formula  symmetry  system  method  remark  result  experiment
La$_{6}$CuAu$_{5}$  Immm  -  DFT-r2SCAN  -  real part of the relative permittivity at 633 nm -4.3; imaginary relative permittivity (2nk) at 633 nm 19  -
AgMg2InTe4  I-42m  -  r²SCAN+rVV10  without LO-TO splitting  top zone-centre optical mode 259 1/cm  -
C6H8F5NS  P-1  -  r²SCAN+rVV10  -  theoretical smallest direct gap 3.90 eV  -
RbAu$_{3}$Ge$_{2}$  Pmmn  -  DFT-r2SCAN  -  crystal density 9.13 g/cm³; energy relative to the most stable decomposition products -6 meV atom⁻¹; atomisation energy per atom 3.34 eV/atom; DOS(E$_{F}$) 0.14 per eV per atom  -
Ba$_{2}$La$_{2}$Mn$_{4}$O$_{11}$  Cmmm  -  r²SCAN+U  -  energy separation to the next valence band of the same spin 0.00 eV  -
Ti$_{3}$Cu$_{4}$  I4/mmm  uniaxial [110] strain of +1.5%, laterally clamped  SOGGA  -  DOS near E$_{F}$ (about ±0.2 eV) 0.546 states/eV per atom; spin polarization near the Fermi level 3.73 %; max. atomic spin moment m$_{s}$ 0.243 μ_B  unstrained Ti3Cu4 (I4/mmm): ordered moment 0.17 μB (single crystal, for Ti, 5 K, single-crystal neutron diffraction)
Eu$_{3}$GaO$_{6}$  Cmc2$_{1}$  -  DFT-r2SCAN  -  average Bader charge of Eu 2.07 e; average Bader charge of Ga 1.85 e; average Bader charge of O -1.34 e  -
TiOs$_{3}$Be$_{8}$  P3m1  -  DFT-r2SCAN  -  interband ε$_{2}$ at 0.5 eV 82; interband ε$_{2}$ at 0.75 eV 35; interband ε$_{2}$ at 1 eV 32; interband ε$_{2}$ at 1.25 eV 29; interband ε$_{2}$ at 1.5 eV 24; interband ε$_{2}$ at 2 eV 24  -